Compound  Symmetry  Method  Remark  Result  measured
IrYSi  Pnma  r2SCAN meta-GGA  -  Y rms displacement from equilibrium along a, ⟨u_a²⟩^(1/2), at 298 K 0.070 angstrom; root-mean-square displacement of yttrium atoms along b at 298 K 0.072 angstrom; √⟨u_c²⟩ of Y at 298 K 0.069 angstrom; Ir rms displacement from equilibrium along a, ⟨u_a²⟩^(1/2), at 298 K 0.065 angstrom; root-mean-square displacement of iridium atoms along b at 298 K 0.064 angstrom; √⟨u_c²⟩ of Ir at 298 K 0.069 angstrom  -
RuLu$_2$P  Amm2  DFT-LDA  -  V/N 18.4 Å³/atom  -
amorphous Sn54Mg26Ga20 oxide  -  r2SCAN+rVV10  a learned potential made the glass; this method failed its lab check; its conductivities tend to be low  κ at 300 K in the Allen-Feldman model 0.868 W/m·K; thermal diffusivity at 300 K 0.343 mm²/s  -
USr$_3$Rb$_4$O$_8$  R$\bar{3}$m  HSE06 hybrid DFT  -  calculated band gap E$_g$ 2.67 eV  -
AgMgSc  Pnma  r2SCAN meta-GGA  -  calculated band gap E$_g$ 0.00 eV  -
PtNiF$_6$  R$\bar{3}$  DFT (PBEsol)  -  V/N 11.8 Å³/atom  volume = 12.00 Å³/atom (diffraction)
LaCu5Ga2  Immm  r2SCAN meta-GGA  -  reflectance (λ = 450 nm) 50 %; reflectance (λ = 550 nm) 63 %; reflectance (λ = 633 nm) 74 %; reflectance (λ = 650 nm) 75 %  -
Sr4Ru2O9  P321  r2SCAN meta-GGA  With all its spins parallel, the crystal lies 169 meV per spin above this order in r2SCAN, which is far more than in the model. So its spins don't follow the model, and none of these values can be relied on  antiferromagnetic transition temperature 70 K; spin-wave bandwidth 25 meV  -
triclinic dimagnesium diborate  -  r2SCAN meta-GGA  -  E$_{form}$ -2.85 eV per atom  -
Cs3AcU2S9  P-3m1  r2SCAN+rVV10  -  energy above hull (E$_{hull}$) 57 meV atom⁻¹; E$_{coh}$ 4.70 eV per atom; density ρ 5.05 g/cc; formation energy E$_f$ calculated with spin–orbit coupling (SOC) -1.663 eV per atom  -
InN (10$\bar{1}$0) covered by CuInO$_2$ (01$\bar{1}$2)  -  r2SCAN+rVV10 with HSE06 band edges  -  valence band step from InN to CuInO$_2$ 0.328 eV; conduction band step from InN to CuInO$_2$ 1.33 eV  -
CuPd$_2$La$_3$  P4/mmm  r2SCAN meta-GGA  -  main component V$_{zz}$ of the EFG tensor at Pd -1.61 ×10²¹ V/m²; palladium electric field gradient (EFG) asymmetry parameter 0.00; magnitude of e²qQ/h at the Pd site 25.7 MHz; maximum palladium nuclear quadrupole resonance (NQR) frequency 7.71 MHz; main component V$_{zz}$ of the EFG tensor at Cu 1.52 ×10²¹ V/m²; copper electric field gradient (EFG) asymmetry parameter 0.00  -
BaPtZn3  Imma  r2SCAN meta-GGA  -  real part of the dielectric function at 633 nm 0.33; imaginary part of the relative permittivity at 633 nm 12  -
Cu3Au-type Ni$_3$Pt  -  PBEsol+DMFT  -  largest screened d-shell local moment in the paramagnetic phase 0.308 μ_B; largest instantaneous d-shell magnetic moment 1.053 μ_B; ratio of the quasiparticle effective mass to the band mass 1.951  -
In$_{0.05}$Ge$_{0.36}$Se$_{0.59}$ glass  -  r2SCAN+rVV10  a learned potential made the glass; this method failed its lab check; its conductivities tend to be low  κ at 300 K in the Allen-Feldman model 0.179 W/m·K; thermal diffusivity at 300 K 0.128 mm²/s  -
zircon-type bismuth vanadium tetraoxide  -  DFT (PBEsol)  -  electron effective mass 1.23 m0  -
In$_3$AgP$_2$Se$_2$  P$\bar{4}$m2  r2SCAN+rVV10  -  √⟨u_c²⟩ of Se at 298 K 0.118 angstrom; √⟨u_⊥c²⟩ of Se at 298 K 0.151 angstrom  -
YErCBr$_2$  P3m1  HSE06 hybrid DFT  4f levels left out  calculated band gap E$_g$ 1.54 eV  -
IrRhBa$_2$N$_2$  Pmmm  r2SCAN meta-GGA  -  real part of the dielectric function at 633 nm -0.31; imaginary part of the relative permittivity at 633 nm 4.5  -
Sn$_3$SrSe$_4$  Cmmm  PET-OMat-S (machine-learned potential)  -  bulk elastic modulus 45 GPa  -
vanadium(IV) oxide  P2$_1$/c  r2SCAN+U  -  V/N 10.3 Å³/atom  VO2 (C2/m): volume = 11.42 Å³/atom (diffraction)
BaBiO$_5$N  Cm  r2SCAN meta-GGA  -  wavenumber of the most intense infrared band 1419 cm-1; intensity of the strongest infrared line 1357 km/mol; total infrared intensity 5132 km/mol; highest LO frequency of the IR-active modes 1478 cm-1  -
Zn$_3$Sr$_2$  Cmce  r2SCAN meta-GGA  -  plasma frequency 3.43 eV; RMS Fermi velocity 4.59 ×10⁵ m/s; ρ$_{0λ}$ product 21.0 ×10⁻¹⁶ Ω m²; plasma frequency along the direction where it is lowest 2.57 eV; maximum plasma frequency 4.19 eV; resistivity–mean free path product along the best axis 16.3 ×10⁻¹⁶ Ω m²  -
Li3WRh4  I4/mmm  r2SCAN meta-GGA  -  real part of the dielectric function at 633 nm -5.6; imaginary part of the relative permittivity at 633 nm 32  -